PBE0-1/3 predicts that Ba$_{2}$ScSbO$_{6}$ (space group #225) has a computed band gap E$_{g}$ of 7.28 eV. Measurements on Ba2ScSbO6 (Fm-3m) find a band gap of 4.2 eV (powder, diffuse reflectance). HSE06 hybrid DFT gives Ba2AuN2 (space group C2/c) a computed band gap E$_{g}$ of 0.00 eV.